Simulation summary

At the r2SCAN+U level, MnGe(BO3)2 (R-3, No. 148) shows an energy separation to the next valence band of the same spin of 0.02 eV.

At the r2SCAN+rVV10 level, Na2CdIrCl8 (P2/m, No. 10) shows an average QTAIM charge of Na of 0.88 e, an average QTAIM charge of Cd of 1.21 e, an average QTAIM charge of Ir of 1.28 e and an average QTAIM charge of Cl of -0.53 e.

According to r2SCANh, NbSbO4 (Pc, No. 7) has a volume per atom of 13.6 Å³/atom. In the lab, NbSbO4 (Pna21) shows a volume of 13.47 Å³/atom (diffraction).

According to SCAN+rVV10, In2N (R-3m) has an E_f of 0.18 eV atom⁻¹.

According to DD-r2SCANH with spin-orbit coupling, Zn2InNbN4 (I-42m, No. 121) has a theoretical energy gap of 3.29 eV.

According to DFT-PBEsol, P_Se in MgPb3S3Se (R3m, No. 160) (1 in 4) has a theoretical highest occupied to lowest unoccupied eigenvalue gap of 0.000 eV.

At the DFT-r2SCAN level, K6NaF8 (P-31m) shows an E_f of -2.68 eV atom⁻¹.

According to r2SCAN+U, ZnCr2O4 (Fd-3m, No. 227) (at 300 K) has a percentage ratio of third-order to harmonic forces under classical thermal sampling of 15, a percentage share of four-phonon interactions in the scattering of heat-conducting phonons of 5 and a percentage contribution of tunneling to thermal conductivity of 1.

At the DFT-r2SCAN level, the (101) surface of Sc3CoCu2 (P4/mmm) (9.0 Å film) shows a mean NN distance of 2.641 Å, an extent of the slab's atomic coordinates along the surface normal of 7.791 Å and a minimum nearest-neighbour distance of 2.474 Å.

According to WC, MnCo2Ga3 (P4/mmm, No. 123) has a net spin moment of 0.39 μB per atom.

At the r2SCAN with HSE06 band edges level, Li_Sr in Ba3Sr4O7 (Immm, No. 71) (site 4i at 0 0 0.29, in the growth that favours it most) (remark: further charges may be stable) shows a defect formation energy at the valence band maximum (q = -1) of 2.03 eV.

According to DFT-r2SCAN, V3O4 (I4/mmm, No. 139) has an elastic shear modulus of 104 GPa and an elastic modulus of 265 GPa.

According to SevenNet-0 (machine-learned potential), ordered Sc0.5In0.5WN3 (Pm, No. 6) (-3% biaxial strain in the (100) plane, other dimensions held) has a softest optical mode frequency at q = 0 (negative if unstable) of 44.00 cm⁻¹.

According to DFT-r2SCAN, Nb2V2N5 (Cm) has a calculated density of 6.402 g/cm³, a mean NN distance of 2.012 Å, a cell length a of 9.413 Å, a b of 4.149 Å, a cell parameter along the c axis of 6.666 Å and an angle β between the conventional lattice vectors a and c of 134.5 °.

At the DFT-r2SCAN level, TiPt5Zn4 (P4/mmm) shows a D(E_F) with spin-orbit interaction of 0.34 per eV per atom and a spin-orbit-corrected cohesive energy E_coh of 4.31 eV atom⁻¹.

At the DFT-HSE06 level, ScRuH3 (Cmc21) shows a theoretical lowest direct bandgap of 1.71 eV and a theoretical electronic band gap E_g with SOC included of 1.53 eV.

At the DFT-PBEsol level, a neutral Co vacancy in Co3Ni (P63/mmc) (24-atom cell) shows an average DOS within approximately ±0.4 eV of the Fermi level of 0.935 states/eV per atom, a degree of spin polarisation around E_F of -54.77 %, a total spin magnetic moment of the cell of 31.6 Bohr magnetons and a maximum local spin moment of 1.731 Bohr magnetons.

At the DFT-r2SCAN level, SrSi7N10 (Pc, No. 7) (at 600 K) shows a lattice contribution to the thermal conductivity of 2.8 W/m·K, a phonon thermal conductivity of the isotopically pure crystal of 2.8 W/m·K, a phonon thermal conductivity κ_ph in grains of size 100 nm of 2.7 W/m·K, a thermal diffusivity due to phonons of 0.97 mm²/s, a ρc_v of 2.91 MJ/(m³ K) and a heat-capacity-weighted mean anharmonic linewidth relative to frequency (%) of 3.2.

At the DFT-r2SCAN level, Hf2Ag (I4/mmm, No. 139) shows a Hf RMS displacement per axis at 298 K of 0.069 Å and an Ag RMS displacement per axis at 298 K of 0.099 Å.

According to DFT-r2SCAN, Ho5Ir3 (P63/mcm) has an unscreened plasma energy of the conduction electrons of 2.28 eV, a smallest principal value of unscreened ħω_p of 2.21 eV, a lowest plasmon frequency of 12.78 eV, a localised surface plasmon Q factor (−ε_1/ε_2) for 633 nm light of 0.17, a solar absorptance of an opaque sample of 41 % and a daylight transmittance of a 10 nm film of 24 %.

At the r2SCAN+rVV10 level, CoC2N2S2 (C2/m, No. 12) (at 0.5 GPa) shows a volume per atom of 15.8 Å³/atom. When CoC2N2S2 (C2/m) at ambient pressure is measured, the volume is 16.72 Å³/atom (300 K, diffraction).

According to PET-MAD-S 1.6 (machine-learned potential), HgGa4P4Se (R3m, No. 160) (-0.75% biaxial strain in the (0001) plane) has a softest optical mode frequency at q = 0 (negative if unstable) of 23.82 cm⁻¹.

At the DFT-r2SCAN level, SnTaSe2 (C2) shows an imaginary dielectric function ε_2 (interband only) at 0.5 eV of 53, an imaginary dielectric function ε_2 (interband only) at 0.75 eV of 43, an imaginary dielectric function ε_2 (interband only) at 1 eV of 25, an imaginary dielectric function ε_2 (interband only) at 1.25 eV of 17, an imaginary dielectric function ε_2 (interband only) at 1.5 eV of 14 and an imaginary dielectric function ε_2 (interband only) at 2 eV of 10.

According to DFT-r2SCAN, GaPaV2O8 (Cmmm, No. 65) has a hole mass parallel to the c-axis of 3.4 m₀.